{"compound": "ordered Cs0.5K0.5CaBi", "space_group": "P4mm", "method": "HSE06", "volume [A^3/atom]": 44}
{"compound": "LaPd2Sb", "space_group": "Fm-3m", "method": "HSE06", "volume [A^3/atom]": 21}
{"compound": "Ba2NiCuAs2", "space_group": "P-6m2", "method": "PBEsol", "volume [A^3/atom]": 24}
{"compound": "BaBiSbSe2", "space_group": "Cm", "method": "r2SCAN", "volume [A^3/atom]": 37}
{"compound": "Co2NbGa", "space_group": "P6_3/mmc", "method": "r2SCAN", "volume [A^3/atom]": 14, "measured": "Co2NbGa (Fm-3m): volume = 13.17 Å³/atom (diffraction)"}
{"compound": "La2Pt4GaGe3", "space_group": "P-4m2", "method": "r2SCAN", "volume [A^3/atom]": 19}
{"compound": "LiP4N7", "space_group": "Pmn2_1", "method": "r2SCAN", "volume [A^3/atom]": 11}
{"compound": "LaRu2Si2", "space_group": "I4/mmm", "method": "MACE-MPA-0 (machine-learned potential)", "volume [A^3/atom]": 18}